We ran HSE on Ag₆O₇V₂ (R3̄) and found that its calculated E_g (direct) is 1.93 eV.
We ran r²SCAN+rVV10 on Lu2PClF (P-3m1) and found that its ΔE_f is -2.56 eV atom⁻¹.
We ran GGA-PBE on antifluorite potassium telluride and found that its calculated bandgap energy is 2.13 eV.
When Al₂Te₅Zn₂ (Imm2) (temperature: 300, grain: 50) is calculated with Boltzmann equation in PET-MAD (on a structure that the potential relaxed and DFT didn't), the mean free path above which phonons carry half of the heat at 300 K (Boltzmann transport, machine-learned potential) is 87.0 nm and the mean phonon thermal conductivity κ_ph at 300 K and 50 nm grain size from the Boltzmann transport equation with a machine-learned interatomic potential is 2.6 W/m-K.
We ran vdW-DF-cx on ThBi4Te (P4/nmm) and found that its density ρ is 10.36 g/cm3 and its D(E_F) is 0.39 per eV per atom.
We ran DFT-LDA on NiZr₂ (I4/mcm) and found that its V/N is 17.2 Å³ per atom. When it is measured, the volume is 18.32 Å³/atom (diffraction).
When BiAu3I6 (R3) is calculated with HSE, the calculated bandgap energy is 2.57 eV.
When Y3ZrTe4 (Pm-3m) is calculated with r²SCAN, the maximum local magnetic moment is 1.21 μB, the μ_0M is 0.00 T, the spin polarization ratio at the Fermi energy (absolute value) is 0.0 % and the lowest energy among non-FM spin configurations, referenced to FM is -143 meV per magnetic atom.
When Pt₃Zn (Pm3̄m) (lattice parameters set to Pt₃Sn values) is calculated with GGA-PBE, the density of states within about 0.2 eV of the Fermi energy is 1.054 states/eV per atom and the mean Fermi velocity ⟨v_F⟩ is 3.783 10⁵ m/s.
We ran r²SCAN on Ni₂ScSi₃ (I4/mmm) and found that its density ρ is 4.86 g/cm3, its energy relative to competing phases is 12 meV atom⁻¹, its atomization energy per atom is 5.23 eV atom⁻¹ and its D(E_F) is 0.37 per eV per atom.
When ClSeY (Pmmn) is calculated with HSE, the calculated E_g (direct) is 3.26 eV.
When B2 RuZr (Pm3̄m) (-1.5% equibiaxial strain in (001)) is calculated with r²SCAN, the calculated bandgap energy is 0.00 eV.
When rocksalt cesium iodide is calculated with PET-OMAD-S (machine-learned potential), the G_VRH is 3.77 GPa, the Hill-averaged Young's modulus is 9.95 GPa, the single-crystal elastic constant C11 is 22.34 GPa, the single-crystal elastic constant C12 is 2.64 GPa, the single-crystal elastic constant C44 is 1.72 GPa and the ν_H is 0.320. Experiment gives CsI (CsCl type, Pm-3m) a shear modulus of 7.28 GPa (295 K, Hill average of measured single-crystal constants, ultrasonic pulse) and a Poisson's ratio of 0.256 (300 K, Hill average of measured single-crystal constants, ultrasonic pulse). Experiment gives CsI (cubic, Pm-3m) a Young's modulus of 18 GPa (293 K, polycrystal average from single-crystal data).
When Bi₂SnTe₄ (R3̄m) is calculated with HSE, the calculated bandgap energy is 0.64 eV.
When IrRh₂Sc₃ (P3̄m1) is calculated with phonons alone in r²SCAN, at 300 K, the electronic mean free path ℓ at T = 300 K calculated with r²SCAN is 49.2 nm.
We ran r²SCAN on GaKNa₂O₃ (Pnma) and found that its high-frequency dielectric constant ε_∞ is 2.82, its frequency of the softest optical mode at the Brillouin-zone center is 47 cm^-1, its highest zone-centre vibrational frequency including the LO shift is 761 cm^-1, its lowest polar phonon frequency is 53 cm^-1 and its birefringence Δn at zero frequency is 1.85.
When AlFeO₆Y₂ (P2₁/c) is calculated with r²SCAN+U, the density ρ is 5.50 g/cm3.
When Sm3CSb (Pm-3m) is calculated with GGA-PBEsol (remark: 4f moments left out), the total magnetic moment per atom is 0.00 μ_B/atom.
We ran r²SCAN on Ca₄O₉U₂ (Cc) and found that its density ρ is 5.83 g/cm3, its energy relative to competing phases is 4 meV atom⁻¹ and its atomization energy per atom is 6.46 eV atom⁻¹.
When BFe₄N₄ (I4̄) is calculated with r²SCAN, the maximum local magnetic moment is 2.84 μB, the μ_0M is 0.00 T, the spin polarization ratio at the Fermi energy (absolute value) is 0.0 % and the lowest energy among non-FM spin configurations, referenced to FM is -258 meV per magnetic atom.
When BCuLi₂N₂ (I4/mmm) is calculated with HSE, the total magnetic moment per atom is 0.00 μ_B/atom.
We ran DFT-LDA on carobbiite (potassium fluoride) and found that its V/N is 17.3 Å³ per atom. When it is measured, the volume is 19.11 Å³/atom (diffraction).
When rocksalt lead telluride is calculated with PW91, the calculated bandgap energy is 0.77 eV. Experimentally, it has a band gap of 0.29 eV (powder, diffuse reflectance).
When BeNi₂V (Fm3̄m) is calculated with r²SCAN, the density ρ is 6.97 g/cm3, the energy relative to competing phases is 116 meV atom⁻¹, the atomization energy per atom is 4.67 eV atom⁻¹ and the D(E_F) is 0.78 per eV per atom.
When cubic zirconium carbide is calculated with GGA-PBEsol, the V/N is 12.7 Å³ per atom. As measured, it has a volume of 12.98 Å³/atom (298 K, diffraction).
When KNaHf2O5 (Cmcm) is calculated with r²SCANh, the calculated E_g (direct) is 6.03 eV, the calculated band gap with SOC is 5.90 eV, the density ρ is 6.78 g/cm3 and the energy relative to competing phases is 27 meV atom⁻¹.
When a sheet of BiInSe3 (C2/m) (1 layer) is calculated with PBE+D3(BJ), the energy of cleavage is 0.38 J/m2.
We ran GGA-PBEsol on InSbZn (P4/nmm) (lattice parameters set to NaZnSb values) and found that its average distance from each atom to its closest neighbor is 2.883 Å and its mean In-site bond distance (CN = 9) is 3.302 Å.
When LiCdI3 (P-3m1) is calculated with DD-r²SCANH with spin-orbit coupling, the calculated bandgap energy is 2.78 eV.
When Ca5V4O9 (I4/mmm) is calculated with r²SCAN, the maximum local magnetic moment is 2.15 μB, the μ_0M is 0.00 T and the lowest energy among non-FM spin configurations, referenced to FM is -168 meV per magnetic atom.
We ran r²SCAN+U on F₅InNi₂O (I4₁md) and found that its total magnetic moment per atom is 0.00 μ_B/atom.
When Ba2Sr2Mn2Fe2O9 (P4/mmm) is calculated with r²SCAN, the ΔE_f is -2.38 eV atom⁻¹.